{"compound": "PdMg5Y", "space_group": "Cmcm", "method": "r2SCAN meta-GGA", "single-crystal elastic constant C44 [GPa]": 22.5, "single-crystal elastic constant C55 [GPa]": 51.7, "single-crystal elastic constant C66 [GPa]": 36.6}
{"compound": "MgIr2Ga", "space_group": "Fm-3m", "method": "MS-B86bl", "calculated energy gap [eV]": 0.0}
{"compound": "NpBa3Li2O6", "space_group": "C2/m", "method": "r2SCAN meta-GGA", "calculated energy gap [eV]": 0.0}
{"compound": "NiAs2O6", "space_group": "P-31m", "method": "HSE06 hybrid DFT", "max. abs. magnetic moment per Ni atom (within atomic spheres) [μB]": 1.76, "measured": "ordered moment 2.11 μB (for Ni, neutron powder diffraction)"}
{"compound": "AlMn2Mo", "space_group": "Fm-3m", "system": "-3% biaxial strain in the (001) plane", "method": "rVV10", "mean density of states in a window of roughly ±0.2 eV centred on E_F [states/eV per atom]": 0.811, "mean Fermi speed [10⁵ m/s]": 2.320, "spin polarization near the Fermi level [%]": -71.41, "highest spin moment of any atom [μB]": 0.635, "strain energy per atom [meV atom⁻¹]": 26.62, "mean in-plane stress σ_∥ (positive = tensile) [GPa]": -10.86}
{"compound": "ordered MgSe0.5S0.5", "space_group": "R-3m", "system": "H(i), in the growth that favours it most", "method": "r²SCAN with HSE06 band edges", "remark": "further charges may be stable", "E_form (E_F at midgap) [eV]": 2.06}
{"compound": "SnAlSbO6", "space_group": "P-31c", "system": "Nb(Sn)", "method": "r²SCAN with HSE06 band edges", "remark": "further charges may be stable", "FWHM at 300 K of the luminescence from hole capture by a centre of charge 0 [eV]": 0.65}
{"compound": "IrCs2Cl4F2", "space_group": "C2/m", "method": "HSE06 hybrid DFT", "max. abs. magnetic moment per Ir atom (within atomic spheres) [μB]": 0.52}
{"compound": "Al7Cu5Zr", "space_group": "C2", "system": "Al(Cu)^0 (next to 6 Al and 4 Cu), 26-atom cell", "method": "r²SCAN+D3(BJ)", "mean density of states in a window of roughly ±0.4 eV centred on E_F [states/eV per atom]": 0.258}
{"compound": "SrY2O4", "space_group": "Cmcm", "method": "r2SCAN meta-GGA", "remark": "without LO-TO splitting", "highest-frequency Γ mode without LO–TO splitting [cm⁻¹]": 602}
{"compound": "Mo3InLiO8", "space_group": "P3m1", "system": "at 300 K", "method": "r²SCAN+U", "κ_L along a in a single 100 nm grain [W m-1 K-1]": 10, "phonon thermal conductivity in the b direction inside one 100 nm grain [W m-1 K-1]": 10, "grain-interior phonon thermal conductivity parallel to c at 100 nm grain size [W m-1 K-1]": 5.1}
{"compound": "Nb4B", "space_group": "Pmc21", "method": "r2SCAN meta-GGA", "average volume per atom [Å3/atom]": 15}
{"compound": "ordered AgI0.75Cl0.25", "space_group": "Pm-3m", "method": "DFT (PBEsol)", "average volume per atom [Å3/atom]": 25}
{"compound": "ZnAgBa2", "space_group": "R3m", "method": "r²SCAN+rVV10", "mean Bader charge on barium atoms [e]": 0.79, "mean Bader charge on silver atoms [e]": -1.00, "mean Bader charge on zinc atoms [e]": -0.59}
{"compound": "In9Ag2Ba3", "space_group": "Immm", "method": "r2SCAN meta-GGA", "400–700 nm absorption cross section per volume of a sphere in water in the small-particle limit [μm²/μm³]": 15, "700–1350 nm absorption cross section per volume of a sphere in water in the small-particle limit [μm²/μm³]": 4.2}
{"compound": "wurtzite SiC", "system": "carriers: both", "method": "PBEsol, with HSE06's band energies", "electron mobility μ_e along the most favorable axis, from full electron–phonon matrix elements [cm2/V·s]": 2300, "electron mobility perpendicular to the c axis in a tetragonal, trigonal or hexagonal crystal [cm2/V·s]": 1400, "electron mobility along the c axis of a tetragonal, trigonal or hexagonal crystal [cm2/V·s]": 2300, "electron mobility weighted by the density-of-states effective mass to the power 3/2 [cm2/V·s]": 710, "electron momentum relaxation time [fs]": 340, "magnitude of the Seebeck coefficient at an electron concentration of 10¹⁸ cm⁻³ in that model [μV/K]": 370}
{"compound": "Nb2Ba4O9", "space_group": "P63/m", "system": "Va(Ba), site 4f at 1/3 2/3 0.14, in the growth that favours it most", "method": "r²SCAN with HSE06 band edges", "remark": "further charges may be stable", "E_form (E_F at midgap) [eV]": 0.67}
{"compound": "CaHI2", "space_group": "C2/m", "method": "r²SCAN+rVV10 shifted to the HSE06 gap", "absorption threshold for vertical transitions at α = 1 μm⁻¹ [eV]": 5.46, "calculated offset of the absorption onset above the band gap [eV]": 0.47, "absorption threshold for vertical transitions at α = 10 μm⁻¹ [eV]": 5.61, "direct contribution to the absorption coefficient at 589 nm [per μm]": 0.00, "photovoltaic efficiency limit of a 0.5 μm film from direct optical transitions [%]": 0.0}
{"compound": "Hf3Te2", "space_group": "P-3m1", "method": "optB86b-vdW", "calculated density [g/cc]": 10.46, "energy relative to competing phases [meV atom⁻¹]": 376, "N(E_F) [per eV per atom]": 1.09}
{"compound": "Sn3Ba4O10", "space_group": "Cmce", "method": "r2SCAN meta-GGA", "calculated minimum direct energy gap [eV]": 3.75, "calculated E_g^SOC [eV]": 3.71}
{"compound": "AgYSrSe3(0 1 1) surface", "space_group": "Cmcm", "system": "Ag-terminated, with Se beneath", "method": "r²SCAN+rVV10", "energy of occupied surface states above the valence band maximum [eV]": 0.36, "scalar surface stress ½ Tr f (positive if tensile) [N/m]": 0.9}
{"compound": "CaSHBr", "space_group": "P63mc", "method": "r²SCAN+rVV10", "E_f [eV atom⁻¹]": -1.5}
{"compound": "Co2Mn3SnP6O24", "space_group": "P1", "method": "HSE06 hybrid DFT", "max. abs. magnetic moment per Mn atom (within atomic spheres) [μB]": 3.29, "max. abs. magnetic moment per Co atom (within atomic spheres) [μB]": 2.67}
{"compound": "EuLiB3S6", "space_group": "Cc", "method": "r2SCAN meta-GGA", "number of electrons in occupied 5d states per Eu atom": 1.2, "number of electrons in occupied 4f states per Eu atom": 6.9, "centre of gravity of the occupied Eu 4f states with respect to the top of the valence band [eV]": -0.07, "number of electrons in occupied 2p states per B atom": 2.3, "number of electrons in occupied 3p states per S atom": 4.4, "centre of gravity of the occupied S 3p states with respect to the top of the valence band [eV]": -4.57}